SiH8 (space group I-4m2) was studied in PET-OMAD-S+D3(BJ) (machine-learned potential) (remark: without LO-TO splitting), where its highest phonon wavenumber at q = 0 (without LO–TO splitting) equals 4105 cm⁻¹. Within r²SCAN, a nitrogen–aluminum defect pair (N$_\text{Se}$–Al$_\text{Zn}$) in SeZn is found to have a ΔE relative to the closest pair (lowest found, q = 0, d = 4.7 Å) of 0.61 eV. Within PET-MAD-S 1.6 (machine-learned potential), C$_{2}$Zr$_{3}$ (space group P-3m1) is found to have an average volume per atom of 16.0 A^3/atom. Within the study of doping limits (r²SCAN, against HSE06's band edges), altaite (PbTe) is found to have an n-type doping limit below the conduction band minimum of 0.07 eV and a p-type doping limit above the VBM of -0.19 eV. Measurements on Cu2MgS4Si (Pmn21) find a volume of 18.83 Å³/atom (293 K, diffraction). Within GGA-PBEsol, wurtz-stannite Cu$_{2}$MgS$_{4}$Si is found to have an average volume per atom of 18.3 A^3/atom. Within r²SCAN with hybrid band edges, the GaN–a-Ca$_{0.6}$Al$_{0.4}$O$_{1.2}$ interface (remark: a learned potential made the glass) is found to have a VBO (GaN relative to Ca$_{0.6}$Al$_{0.4}$O$_{1.2}$) of 1.256 eV. A hydrogen–silicon defect pair (H$_\text{i}$–Si$_\text{Ga}$) in GaN was studied in HSE, where its (2+/0) defect level above the top of the valence band equals 2.32 eV and its (2+/0) defect level below the bottom of the conduction band equals 0.88 eV. Within r²SCAN shifted to the HSE06 gap, GaO$_{6}$OsSr (space group P312) is found to have a calculated optical absorption onset relative to E$_{g}$ of 0.15 eV, a direct optical absorption onset E$_{onset}$ at 10 μm⁻¹ of 1.66 eV, a coefficient of direct absorption for 589 nm light of 12 per μm and an ideal solar cell efficiency for a 0.5 μm thick absorber with direct absorption only of 25.0 %. Ca2NpS4 (space group Pbam) was studied in r²SCAN, where its c-axis electron effective mass equals 5.1 m_e, its electron m* (∥ a) equals 16 m_e and its electron effective mass along [010] equals 20 m_e. Within TPSS, Bi$_{2}$GeHf$_{3}$Zr$_{3}$ (space group P-6) (1 + 1 superlattice) is found to have a density of states N(E) averaged over approximately E$_{F}$ ± 0.4 eV of 0.775 states/eV per atom. Within r²SCAN, Co$_{2}$Nb$_{3}$Si (space group Fd-3m) is found to have a shortest Co–Si distance of 2.40 Å and a shortest Nb–Co distance of 2.69 Å. Co$_{8}$Nb$_{2}$NiTi (space group P3m1) was studied in GGA-PBEsol, where its density of states N(E) averaged over approximately E$_{F}$ ± 0.4 eV equals 1.364 states/eV per atom, its spin polarization near E$_{F}$ equals -5.24 % and its highest spin moment of any atom equals 0.546 μ_B. Within r²SCAN, In$_{4}$Pd$_{2}$Rh (space group I4/mmm) is found to have a formation energy from the elements of -0.47 eV per atom. Within r²SCAN+rVV10, the ZrO$_{2}$ (111) (baddeleyite structure)–Ir (111) interface (remark: this method failed a lab check: a work of adhesion's change between two substrates) is found to have a work of separation (WoS) of 1.29 J m-2, a work of adhesion (capped at twice the metal surface energy) of 1.29 J m-2 and an angle of contact of 124 degrees. AsO$_{5}$Te (space group C2/c) was studied in r²SCAN, where its shortest As–O distance equals 1.69 Å and its shortest Te–O distance equals 1.96 Å. beta-O$_{3}$PbTe was studied in r²SCAN, where its elastic constant C$_{11}$ equals 53.9 GPa, its elastic constant C$_{12}$ equals 34.8 GPa, its elastic constant C$_{13}$ equals 19.7 GPa, its elastic constant C$_{33}$ equals 67.4 GPa, its elastic constant C$_{44}$ equals 25.6 GPa and its elastic constant C$_{66}$ equals 34.6 GPa. Within r²SCAN, Pd7SnSe2 (space group I4/mmm) is found to have a shortest Pd–Se distance of 2.57 Å, a d$_{NN}$(Pd–Pd) of 2.81 Å and a shortest Pd–Sn distance of 2.81 Å. Within rSCAN, Br$_{5}$ClHf$_{2}$ (space group Amm2) (remark: doubtful: it includes the strain energy of another functional's geometry) is found to have a formation energy from the elements of -1.70 eV per atom. Ba3Ag2Au3 (space group Cmcm) was studied in r²SCAN+rVV10, where its bulk elastic modulus equals 39 GPa. Within r²SCAN with HSE06 band edges, O vacancy in scheelite LuNbO4 (space group I41/a) (remark: further charges may be stable) is found to have a number of unpaired spins in charge state +2 of 0.00, a number of unpaired spins in charge state +1 of 1 and a number of unpaired spins in charge state 0 of 0.00. Bi7Nb3O18 (space group P1) was studied in r²SCAN, where its volumetric mass density equals 8.20 g cm⁻³. Within r²SCAN, Ag$_{5}$O$_{4}$Si(110) surface (space group Pnnm) (terminated by 2 O (out of Ag$_{2}$O$_{2}$) over 2 Ag (out of Ag$_{2}$O$_{2}$) and Si, from the bulk band edges) is found to have a surface ionisation energy of 6.11 eV. Within MACE-MPA-0 (machine-learned potential), Cs2Rb2TlBr5 (space group C2) is found to have a bulk elastic modulus of 11 GPa. CrF$_{10}$Sb (space group P2$_{1}$/c) was studied in r²SCAN+U+rVV10 shifted to the HSE06 gap, where its direct optical absorption onset E$_{onset}$ at 1 μm⁻¹ equals 3.62 eV, its calculated optical absorption onset relative to E$_{g}$ equals 0.49 eV, its direct optical absorption onset E$_{onset}$ at 10 μm⁻¹ equals 5.04 eV, its coefficient of direct absorption for 589 nm light equals 0.00 per μm and its ideal solar cell efficiency for a 0.5 μm thick absorber with direct absorption only equals 0.8 %.